Calculated properties

Q: What does HSE06 hybrid DFT give for ZrTiPt in P4/nmm?
A: The mean atomic volume is 17.9 Å^3/atom.

Task: estimate the r²SCAN+rVV10 result for Pu₄PI₅ in C2/m.
Answer: mean atomic volume 34.8 Å^3/atom

Q: What does r²SCAN+rVV10 give for PtTiF₇ in P-1?
A: The mean atomic volume is 13.1 Å^3/atom.

Q: What does r2SCAN meta-GGA give for a random solid solution of Ru₀.₇₅Ir₀.₂₅O₂ in P4₂/mnm?
A: The mean atomic volume is 10.5 Å^3/atom.

Q: What does r²SCAN+D3(BJ) give for C₁₀H₈Br₂Fe in P2₁ (at 1 GPa)?
A: The mean atomic volume is 10.6 Å^3/atom.
Experiment gives C10H8Br2Fe (P21) at ambient pressure a volume of 11.53 Å³/atom (100 K, diffraction).

Task: estimate the r²SCAN+rVV10 result for Rb₂MnNp₃S₈ in R3m.
Answer: mean atomic volume 31.3 Å^3/atom

Q: What does Tersoff (force field) give for ordered Ge₀.₂₅Si₀.₇₅ in P-6m2?
A: The mean atomic volume is 20.6 Å^3/atom.

Task: estimate the PET-MAD-S 1.6+D3(BJ) (machine-learned potential) result for CH₄N₂S in P2₁/c (at 8 GPa).
Answer: mean atomic volume 8.7 Å^3/atom
Experimentally, CH4N2S (P21/c) at ambient pressure has a volume of 11.88 Å³/atom (diffraction).

Task: estimate the r²SCAN+rVV10 result for GaSiPS in P3m1.
Answer: mean atomic volume 21.2 Å^3/atom

Q: What does r2SCAN meta-GGA give for CrFeAl₄ in P4/mmm?
A: The mean atomic volume is 13.3 Å^3/atom.

Task: estimate the r2SCAN meta-GGA result for NiPdCuAl in I-4m2.
Answer: mean atomic volume 12.5 Å^3/atom

Task: estimate the r2SCAN meta-GGA result for TiFe₁₄Al in Cmmm.
Answer: mean atomic volume 12.0 Å^3/atom

Task: estimate the r²SCAN+rVV10 result for HgSnBrCl in Pm.
Answer: mean atomic volume 30.7 Å^3/atom

Q: What does r²SCAN+U+rVV10 give for FeGeF₇ in Pnna?
A: The mean atomic volume is 13.2 Å^3/atom.

Task: estimate the r2SCAN meta-GGA result for Mo₅Al in Cmmm.
Answer: mean atomic volume 15.4 Å^3/atom

Q: What does HSE06 hybrid DFT give for HfRhNiCu in Pmmm?
A: The mean atomic volume is 13.9 Å^3/atom.